First-principles data

Ti3Pd (I4/mmm) by OFR2 -> volume 15.9 Å^3/atom
CaHfTiPt2 (I-4m2) by r²SCAN -> heat of formation -0.90 eV per atom
La4CoZn3 (P4/mmm) by r²SCAN -> reflectivity at 450 nm 60 %, reflectivity at 550 nm 59 %, reflectivity at 633 nm 55 %, reflectivity at 650 nm 56 %
2H-WSe2 (P63/mmc), tungsten divacancy (VW–VW) by HSE (remark: v_W–v_W(-3) may not be converged) -> binding energy E_b (> 0 is attractive) for V_W (q = -2) + V_W (q = -1) ⇌ (V_W–V_W) (q = -3) 1.68 eV
Ba2YGaTe5 (Cmc21) by HSE06 + spin-orbit coupling -> relaxation-time-normalized electrical conductivity of the undoped crystal parallel to the a axis at 600 K 0.0019 ×10¹⁸ per Ω m s, relaxation-time-normalized electrical conductivity of the undoped crystal parallel to the a axis at 900 K 0.056 ×10¹⁸ per Ω m s, undoped electrical conductivity over relaxation time along the b axis at 600 K 0.00060 ×10¹⁸ per Ω m s, undoped electrical conductivity over relaxation time along the b axis at 900 K 0.014 ×10¹⁸ per Ω m s, undoped electrical conductivity over relaxation time along the c axis at 600 K 0.00099 ×10¹⁸ per Ω m s, undoped electrical conductivity over relaxation time along the c axis at 900 K 0.026 ×10¹⁸ per Ω m s
mullite-type PbAlO(BO3) by r²SCAN, Reuss's bound, as under hydrostatic pressure -> bulk modulus K 77 GPa
amorphous germanium-selenium (50 at.% Ge and 50 at.% Se) by r²SCAN+rVV10 (remark: a learned potential made the glass) -> vibrational specific heat (harmonic, T = 100 K) 0.229 J/(g K), vibrational specific heat (harmonic, T = 150 K) 0.274 J/(g K), vibrational specific heat (harmonic, T = 200 K) 0.295 J/(g K), vibrational specific heat (harmonic, T = 250 K) 0.307 J/(g K), vibrational specific heat (harmonic, T = 300 K) 0.313 J/(g K), vibrational specific heat (harmonic, T = 400 K) 0.320 J/(g K)
M'-type YTaO4, Cl substituting for O (ClO), on the 4g position, fractional coordinates 0.25, 0.08, 0.6 by r²SCAN with HSE06 band edges -> 300 K emission peak width (FWHM) for capture of a VBM hole by the 0 charge state 0.61 eV
ScHfCuZn (P4mm) by r²SCAN -> Fermi-level DOS projected onto Sc 3d orbitals (per eV per Sc atom) 1.24, Fermi-level DOS projected onto Hf 5d orbitals (per eV per Hf atom) 1.27, Fermi-level DOS projected onto Cu 3d orbitals (per eV per Cu atom) 0.23, Fermi-level DOS projected onto Zn 3d orbitals (per eV per Zn atom) 0.020
Ti2TaPd (P4/mmm) by r²SCAN -> DOS at the Fermi level 0.81 per eV per atom
MgB3N3Se (P-1) by r²SCAN -> volume 14.2 Å^3/atom
LiSbTeO6 (P-31c) by r²SCAN -> V_zz(Li) 0.00 ×10²¹ V/m², V_zz(Sb) 6.80 ×10²¹ V/m², EFG asymmetry parameter η at the Sb site 0.00, absolute value of eQV_zz/h at the antimony nucleus 89.2 MHz, position of the highest-frequency peak in the antimony NQR spectrum 26.8 MHz, V_zz(Te) 5.13 ×10²¹ V/m²
KSiON (Ima2) by r²SCAN -> magnetic moment per atom 0.00 Bohr magnetons per atom
KTl2InBr6 (R-3) by r²SCAN+rVV10 shifted to the HSE06 gap -> ordinary index n_o at 589 nm (E ⊥ c) 2.01, refractive index at 589 nm for light polarized along c 1.99
InGaAs2(112) [zincblende (110)] grown on AlInAs2(100) [zincblende (110)], coincidence cell 3 by HSE (remark: not checked against measurements) -> valence band offset E_v(film) − E_v(substrate) 0.23 eV, conduction band offset E_c(film) − E_c(substrate) -0.60 eV
In4Co4BiSb3 (P-43m) by GGA-PBEsol -> lowest zone-center optical phonon frequency (negative if imaginary) 60.38 cm^-1
SrCaCdS3 (C2/c) by GGA-PBEsol -> lowest zone-center optical phonon frequency (negative if imaginary) 15.89 cm^-1, average high-frequency dielectric constant 6.155, mean long-wavelength refractive index 2.481
PbSi7C8 (P-4m2) by GFN1-xTB (tight binding) (remark: without LO-TO splitting) -> maximum zone-center phonon frequency (no LO-TO splitting) 757 cm^-1
B-V2O5 (C2/c), Re substituting for V, 1 in 8 by GGA-PBEsol (remark: doubtful: the moment doesn't fit the electron count, so bands are partly filled on this k-mesh) -> calculated widest band gap in the vicinity of the Fermi level 1.241 eV, calculated ε(lowest unoccupied) − ε(highest occupied) 0.000 eV; vs measured: undoped V2O5 (Pmmn): optical gap = 2.31 eV (powder, diffuse reflectance)
Co2Ni5Cu (Immm) by r²SCAN -> ε″ (interband, 0.5 eV) 82, ε″ (interband, 0.75 eV) 57, ε″ (interband, 1 eV) 49, ε″ (interband, 1.25 eV) 39, ε″ (interband, 1.5 eV) 34, ε″ (interband, 2 eV) 24
Ti6CrBi2 (P-62m) by r²SCAN -> ω_p 1.31 eV, rms Fermi velocity ⟨v_F²⟩^(1/2) 1.28 ×10⁵ m/s, bulk resistivity × electron mean free path 39.8 ×10⁻¹⁶ Ω m², lowest plasma frequency ω_p 1.25 eV, maximum plasma frequency 1.43 eV, resistivity–mean free path product along the best axis 33.8 ×10⁻¹⁶ Ω m²
K2LiIrH6 (P-3m1) by r²SCAN + spin-orbit coupling -> hole-band spin splitting 0.00 meV, spin-splitting parameter α of the valence band 0.00 eV Å, spin-orbit-induced spin splitting in the conduction band 0.00 meV, spin-splitting parameter α of the conduction band 0.00 eV Å
Ni0.5Cr0.5B (Cmcm), random substitutional alloy by r²SCAN -> ΔE_mix 48.9 meV/atom, alloy interaction parameter 0.391 eV per shared site, mass per unit volume 6.70 g/cm3, unit-cell volume increase over the Vegard value 1.4 %
cation-ordered rocksalt Li3NbO4, Mg substituting for Li (MgLi) by HSE (remark: further charges may be stable) -> zero-phonon line (ZPL) for hole capture at q = 0 4.64 eV, relaxation energy for hole capture in charge state 0 1.13 eV, ⟨ħω⟩ (h⁺ capture, initial q = 0) 78 meV, S (Huang–Rhys, lower bound) for h⁺ capture at q = 0 14.5, classical activation energy for non-radiative capture of a hole by the defect with charge 0 2.73 eV, luminescence peak if a centre of charge 0 captures a hole radiatively 3.51 eV
YAgTa2Te6 (P-1) by r²SCAN+rVV10 -> volume 27.8 Å^3/atom
YPt2 on diamond(001) by r²SCAN -> interfacial energy 4.31 J/m^2
Li5InCl8 (F-43m) by r²SCAN shifted to the HSE06 gap -> long-wavelength refractive index 1.70, ion-clamped dielectric constant 2.90, n(589 nm) 1.73, V-number 39, direct absorption onset at α = 1 μm⁻¹ 4.43 eV, calculated absorption onset relative to the band gap 0.55 eV
Cu3P2S8 (P-3m1) by r²SCAN+rVV10 -> d ln M/d ln V 0.00, modulus of hydrostatic compression 21.0 GPa
Zn2Sn2Sb3P (C2) by r²SCAN+rVV10 and r²SCAN -> Fröhlich coupling constant α for holes 0.066, hole polaron binding energy 1.8 meV, mean LO phonon frequency ω_LO 27 meV
CaCu2F11 (I4/mcm) by r²SCAN -> largest spin magnetic moment in an atom-centered sphere 0.32 μ_B, average spin splitting within 1 eV below the valence band maximum 0.014 eV, splitting between spin-up and spin-down bands averaged over the bottom 1 eV of empty states 0.032 eV, energy of the lowest competing magnetic order relative to the lowest altermagnetic order 0.0 meV per magnetic atom
GaVO3 (Cmcm), at 300 K by r²SCAN+U -> phonon thermal conductivity in the a direction inside one 100 nm grain 19 W/m-K, phonon thermal conductivity in the b direction inside one 100 nm grain 7.5 W/m-K, c-axis lattice thermal conductivity of a single 100 nm grain 12 W/m-K
Rh2CrSn (I4/mmm), (0 0 1) face, terminated by half a layer of CrSn, with 2 Rh beneath by r²SCAN -> work function Φ 4.23 eV